QSGW run on rock-salt BaSe in Fm-3m, on the r2SCAN+rVV10 structure finished: calculated VBM–CBM gap = 4.2 eV; vs expt.: band gap 3.6 eV
r2SCAN meta-GGA run on tetragonal Sc5MgAu4 in P4/mmm, #123 finished: B0 = 88 GPa
r2SCAN meta-GGA run on tetragonal Sr2Au5Ga3 in P-4m2, #115 finished: Fermi-level DOS projected onto Sr 4d orbitals (per eV per Sr atom) = 0.24, Fermi-level DOS projected onto Au 5d orbitals (per eV per Au atom) = 0.066, Fermi-level DOS projected onto Ga 4s orbitals (per eV per Ga atom) = 0.058, Fermi-level DOS projected onto Ga 4p orbitals (per eV per Ga atom) = 0.31
r2SCAN+rVV10 run on monoclinic Nb5Se8 in C2/m, #12 finished: magnetization M = 0.0 μB per atom
r2SCAN meta-GGA run on tetragonal Ti2Ni2SnSb in I-42d, #122 finished: ħω_p = 2.76 eV, RMS Fermi velocity = 2.93 ×10⁵ m/s, resistivity–mean free path product (ρλ) = 19.5 ×10⁻¹⁶ Ω m², minimum plasma frequency = 2.70 eV, maximum plasma frequency = 2.79 eV, ρλ product along the best axis = 19.1 ×10⁻¹⁶ Ω m²
r2SCAN meta-GGA run on orthorhombic ScFeCo2Sb2 in Pmn2_1, #31 finished: ħω_p = 2.14 eV, RMS Fermi velocity = 3.44 ×10⁵ m/s, resistivity–mean free path product (ρλ) = 41.3 ×10⁻¹⁶ Ω m², minimum plasma frequency = 0.84 eV, maximum plasma frequency = 2.58 eV, ρλ product along the best axis = 29.7 ×10⁻¹⁶ Ω m²
TASK run on cubic carbon dioxide in Pa-3, #205, under an applied pressure of 3 GPa finished: calculated Eg^dir = 9.515 eV
r2SCAN+U run on monoclinic Cu2Sc2O5 in P2_1/m, #11 finished: theoretical density = 4.67 g/cm3, formation energy with respect to competing phases = 77 meV/atom
r2SCAN meta-GGA run on orthorhombic NaYbGeO4 in Pnma, #62 finished: sodium electric field gradient (Vzz) = 1.26 ×10²¹ V/m², ηQ(Na) = 0.56, magnitude of the Na quadrupole coupling constant = 3.18 MHz, highest nuclear quadrupole resonance frequency of sodium = 1.67 MHz, germanium electric field gradient (Vzz) = 5.80 ×10²¹ V/m², ηQ(Ge) = 0.94
r2SCAN+U run on monoclinic NbV3O8 in Cm, #8, neutral point defect Vac(V), Wyckoff 2a, (x, y, z) = (0.3, 0, 0.97), V-rich chemical potentials finished: defect formation enthalpy ΔHf = 4.2 eV
r2SCAN meta-GGA run on rhombohedral Mg2Al3CrS8 in R-3m, #166 finished: slope of Eg versus pressure = 17.5 meV/GPa, calculated bandgap volume deformation potential αV = -1.54 eV, calculated dE_g^dir/d ln V = -1.32 eV, log-log slope of magnetic moment versus volume = 0.30, bulk modulus B = 87.6 GPa
r2SCAN meta-GGA run on Mg2ZnIn in P4/mmm finished: B0 = 52 GPa
r2SCAN+U+rVV10 run on orthorhombic PbCuMn2Cl8 in Cmmm, #65 finished: electron effective mass along the a axis = 0.85 m0, electron effective mass along c = 34 m0
r2SCAN+U shifted to the HSE06 gap run on monoclinic Sr3AcV2O8 in C2, #5 finished: refractive index at 589 nm in a direction 43° from the a axis = 1.47, refractive index n for 589 nm light polarised at 44° to the c axis = 2.13, refractive index for 589 nm light polarised parallel to the b-axis = 2.12
r2SCAN meta-GGA run on tetragonal pentamolybdenum trisilicide finished: average on-site harmonic force constant for molybdenum = 225 N/m, average on-site harmonic force constant for silicon = 204 N/m
r2SCAN meta-GGA run on MoFe3 in P4/mmm finished: CIE 1976 lightness = 80, a* = 0.00, colour coordinate b* = 2, C* (CIELAB color) = 2
r2SCAN+rVV10 run on tetragonal Fe3Ge in I4/mmm, #139 finished: average volume per atom = 12 Å³/atom; vs expt.: Fe3Ge (P63/mmc): volume 12.21 Å³/atom (diffraction)
r2SCAN meta-GGA run on μ-Nb6Co7 in R-3m, at 600 K (remark: metallic, and in good metals electrons carry most of the heat; the lattice part leaves out scattering by electrons, so may be too high) finished: phonon thermal conductivity = 5.2 W m-1 K-1, κ_lat without phonon-isotope scattering = 5.2 W m-1 K-1, κ_lat (grain size 100 nm) = 4.1 W m-1 K-1, lattice contribution to the thermal diffusivity = 1.8 mm²/s, constant-volume volumetric heat capacity ρc_v = 2.94 MJ/(m³ K), specific-heat-weighted anharmonic phonon linewidth in percent of frequency = 1.1
r2SCAN+rVV10 run on Fm-3m ThO2(111) on C2/m Y2Si2O7(110) finished: ideal work of separation (W_sep) = 1.28 J m⁻², minimum atom–atom distance between film and substrate = 2.21 Å, interface dipole = -0.05 eV
r2SCAN meta-GGA run on cubic Li3CdIr4Rh4Al4 in P-43m, #215 finished: average volume per atom = 13 Å³/atom
r2SCAN meta-GGA run on Ca11Fe2N10 in Cm finished: hole effective mass along a = 1.7 m0, b-axis hole effective mass = 2.0 m0
r2SCAN+rVV10 run on orthorhombic CsBeScSe3 in Cmcm, #63 finished: energy above hull (E_hull) = 0.0 meV/atom, cohesion energy = 4.42 eV atom⁻¹, theoretical density = 4.48 g/cm3
HSE06 + spin-orbit coupling run on tetragonal MgHg4S5 in I-4m2, #119, conduction-band electrons finished: (PF/τ)_max (300 K) = 1.3 ×10¹⁰ W/(m K² s), (PF/τ)_max (600 K) = 3.6 ×10¹⁰ W/(m K² s), (PF/τ)_max (900 K) = 6.3 ×10¹⁰ W/(m K² s)
r2SCAN meta-GGA run on monoclinic Bi3(Se2O5)(SeO3)3F in P2_1, #4 finished: energy above hull (E_hull) = 0.0 meV/atom, cohesion energy = 3.72 eV atom⁻¹, theoretical density = 5.59 g/cm3, formation energy with SOC = -1.031 eV atom⁻¹